Computed values

crystal & space group & case & method & remark & top optical phonon [cm-1] & measured \\
\hline
cubic perovskite CsCdF3 & Pm-3m & - & r2SCAN meta-GGA & without LO-TO splitting & 374 & - \\
wurtzite BeO & P6$_{3}$mc & - & DFT (PBEsol) & without LO-TO splitting & 871 & highest zone-centre phonon = 1097 cm⁻¹ (bromellite, Raman) \\
AlCuNi & I4mm & - & DFT (PBEsol) & without LO-TO splitting & 313 & - \\
CuPtWTi & P4mm & - & PET-OMAD-S (machine-learned potential) & without LO-TO splitting & 269 & - \\
AlB2-type NbB$_{2}$ & P6/mmm & - & DFT (PBE) & without LO-TO splitting & 787 & - \\
CuPt-ordered In$_{2}$PAs & - & - & PET-OMAD-S (machine-learned potential) & without LO-TO splitting & 304 & - \\
NaCl-type YAs & - & - & r2SCAN meta-GGA & without LO-TO splitting & 176 & - \\
Ta$_{2}$HfC$_{3}$ & I4/mmm & - & DFT (PBEsol) & without LO-TO splitting & 655 & - \\
cubic BAs & - & +3.6% [111] uniaxial strain, lateral dimensions fixed & PBE+D3 & without LO-TO splitting & 681 & unstrained BAs (zinc blende, F-43m): highest zone-centre phonon = 698 cm⁻¹ (single crystal, 294 K, Raman spectroscopy) \\
LaLuO3 & P21/m & - & MACE-MPA-0+D3(BJ) (machine-learned potential) & without LO-TO splitting & 541 & - \\
Ag$_{2}$LiSi & Fm$\bar{3}$m & - & PET-OMAD-S (machine-learned potential) & without LO-TO splitting & 355 & - \\
2H-MoSe$_{2}$ & - & - & r2SCAN+rVV10 & without LO-TO splitting & 356 & MoSe2 (monolayer, P63/mmc): highest zone-centre phonon = 355.1 cm⁻¹ (monolayer, 4 K, near-resonant Raman) \\
PtRu$_{3}$ & P$\bar{6}$m2 & - & DFT-LDA & without LO-TO splitting & 294 & - \\
RbN$_{3}$ & R$\bar{3}$m & - & SevenNet-l3i5+D3(BJ) (machine-learned potential) & without LO-TO splitting & 2187 & RbN3 (I4/mcm): highest zone-centre phonon = 2008 cm⁻¹ (infrared) \\
Mo$_{2}$AsP & P$\bar{6}$m2 & - & DFT (PBEsol) & without LO-TO splitting & 425 & - \\
LaTlTe$_{2}$ & R$\bar{3}$m & - & r2SCAN+rVV10 & without LO-TO splitting & 139 & - \\
CsCl-type CdLa & - & - & DFT (PBEsol) & without LO-TO splitting & 104 & - \\
rock-salt SrS & Fm$\bar{3}$m & external pressure of 4 GPa & DFT (PBEsol) & without LO-TO splitting & 212 & SrS (Fm-3m) at ambient pressure: zone-centre TO phonon = 185 cm⁻¹ \\
In$_{2}$NAs & P$\bar{4}$m2 & - & DFT (PBEsol) & without LO-TO splitting & 405 & - \\
Sn$_{2}$TlCsTe$_{4}$ & I222 & - & r2SCAN+rVV10 & without LO-TO splitting & 181 & - \\
HgIn4P4S & R3m & - & r2SCAN+rVV10 & without LO-TO splitting & 341 & - \\
rock-salt BaO & - & external pressure of 6 GPa & DFT (PBEsol) & doubtful; without LO-TO splitting & 117 & BaO (Fm-3m) at ambient pressure: highest zone-centre phonon = 146 cm⁻¹ (infrared TO mode) \\
LiRaCl3 & R-3c & - & DFT (PBEsol) & without LO-TO splitting & 326 & - \\
B1 NaBr & - & +2% [001] uniaxial strain & DFT (PBEsol) & without LO-TO splitting & 142 & NaBr (Fm-3m): highest zone-centre phonon = 135 cm⁻¹ (film, far-infrared transmission) \\